Simulation summary

| Formula | Symmetry | System | Theory | Remark | Result | lab value |
|---|---|---|---|---|---|---|
| La2CoP | Amm2 | - | DFT-r2SCAN | - | relative change in magnetic moment per unit volumetric strain, (dM/M)/(dV/V) 1.39; modulus of hydrostatic compression 54.4 GPa | - |
| monoclinic RhSi | P2$_1$/c | - | DFT-r2SCAN | - | C$_{44}$ 116 GPa; C$_{55}$ 102 GPa; C$_{66}$ 136 GPa; C$_{15}$ -5.9 GPa; C$_{25}$ 5.3 GPa; C$_{35}$ -52.9 GPa | - |
| monoclinic RbRe$_2$O$_2$F$_9$ | P2/c | - | r²SCAN+rVV10 | - | electron effective mass 33.00 m_e | - |
| stannite-type Cu$_2$ZnGeSe$_4$ | - | under 0.5 GPa pressure | HSEsol | - | theoretical direct gap E$_g$,dir 0.776 eV | Cu2ZnGeSe4 (I-4) at ambient pressure: band gap 1.38 eV (powder, diffuse reflectance) |
| Mn4AgC2As | P-6m2 | - | PET-OMat-S (machine-learned potential) | - | average volume per atom 11.8 Å^3/atom | - |
| C40 NbGe$_2$ | - | (11-21) facet | DFT-r2SCAN | - | r²SCAN adsorption energy E$_{ads}$ of molecularly adsorbed NH$_3$ -1.33 eV | - |
| orthorhombic Sr$_2$Pb$_2$CuFeO$_6$ | Pnc2 | - | r²SCAN+U | - | shear modulus 35 GPa; Young's modulus E 92 GPa | - |
| Ag2ZnP2S6 | C2/c | - | DFT-HSE06 | - | theoretical band gap 2.98 eV | - |
| rutile SnO2 | P42/mnm | vacancy of O next to a vacancy of O | DFT-HSE06 | at or just beyond a band edge in HSE06 | (+/2+) charge transition level above the VBM 2.92 eV; (+/2+) charge transition level below the CBM -0.08 eV | - |
| orthorhombic Gd$_2$SiO$_4$Te | Pbcm | 300 K | DFT-r2SCAN | - | 50% thermal conductivity accumulation frequency at 100 nm grain size 66 cm-1; 90% thermal conductivity accumulation frequency at 100 nm grain size 248 cm-1 | - |
| rhombohedral W$_3$Ta | R-3m | - | SOGGA | - | density of states N(E) averaged over approximately E$_F$ ± 0.4 eV 0.390 states/eV per atom | - |
| TiPt2S3Se3 | P3m1 | - | rVV10 | - | bulk modulus K 46 GPa | - |
| orthorhombic NiIrSi$_2$ | Pmc2$_1$ | - | DFT-r2SCAN | - | shortest Ni–Si distance 2.30 Å; shortest Ir–Si distance 2.37 Å | - |
| monoclinic AgPdO$_2$ | P2/m | - | DFT-r2SCAN | - | ω$_{LO}$,max 630 cm-1 | - |
| tetragonal BaMg$_6$Si$_2$As$_2$ | I4/mmm | temperature: 300 | DFT-r2SCAN | - | lattice contribution to the thermal conductivity at room temperature, maximized over direction (Boltzmann equation, r2SCAN functional) 2.86 W m⁻¹ K⁻¹; isotropic average of the lattice thermal conductivity tensor at room temperature without isotopic disorder (phonon Boltzmann equation, r2SCAN meta-GGA) 2.21 W m⁻¹ K⁻¹; proportion of heat-carrying phonon scattering due to four-phonon interactions in an r2SCAN BTE calculation at room temperature 16.0 %; Λ at κ$_{cum}$/κ$_L$ = 0.5 (r2SCAN phonon BTE, 300 K) 4.1 nm; a-axis lattice thermal conductivity at room temperature (r2SCAN, phonon BTE) 2.86 W m⁻¹ K⁻¹; lattice contribution to the thermal conductivity along b at room temperature (Boltzmann transport, r2SCAN meta-GGA) 2.86 W m⁻¹ K⁻¹ | - |
| orthorhombic Ba$_4$Te$_3$Se | Pmmm | 600 K | r²SCAN+rVV10 | - | 50% thermal conductivity accumulation frequency at 100 nm grain size 47 cm-1; 90% thermal conductivity accumulation frequency at 100 nm grain size 82 cm-1 | - |
| orthorhombic Ru$_3$AuAl$_4$ | Pmmm | - | DFT-r2SCAN | - | D(E$_F$) with spin-orbit interaction 0.19 per eV per atom | - |
| orthorhombic FeN$_2$ | Pnnm | - | WC | - | average volume per atom 7.5 Å^3/atom | - |
| orthorhombic Rb$_4$PbP$_2$Se$_8$ | Ibam | - | r²SCAN+rVV10 | - | energy above hull (E$_{hull}$) 0.0 meV atom⁻¹; cohesive energy per atom 3.23 eV per atom; calculated density 4.48 g/cc; ΔH$_f$ (incl. SOC) -0.870 eV per atom | Rb4PbP2Se8 (orthorhombic): density 4.39 g/cm³ (calculated from X-ray cell) |
| BaAgAsO4 | Cmcm | - | DFT-r2SCAN | - | average volume per atom 16.8 Å^3/atom | - |
| TiTa7Fe4Ir6Sn8 | R3m | - | DFT-r2SCAN | - | bulk modulus K 179 GPa | - |
| monoclinic Ba$_7$Pt$_5$ | C2/m | - | DFT-r2SCAN | - | C$_{44}$ 6.4 GPa; C$_{55}$ 12.8 GPa; C$_{66}$ 19.3 GPa; C$_{15}$ -1.8 GPa; C$_{25}$ 0.2 GPa; C$_{35}$ 0.1 GPa | - |
| orthorhombic SrCuScSe$_2$S | Cmcm | - | DFT-r2SCAN | - | rms displacement of Sc along the a axis at 298 K 0.085 Å; u$_{rms}$(Sc) along b at 298 K 0.093 Å; rms thermal displacement of Sc atoms parallel to c at 298 K 0.088 Å; rms displacement of Se along the a axis at 298 K 0.087 Å; u$_{rms}$(Se) along b at 298 K 0.086 Å; rms thermal displacement of Se atoms parallel to c at 298 K 0.089 Å | - |
| cubic AgRa$_2$ReO$_6$ | Fm-3m | - | revTPSS | - | average volume per atom 15.6 Å^3/atom | - |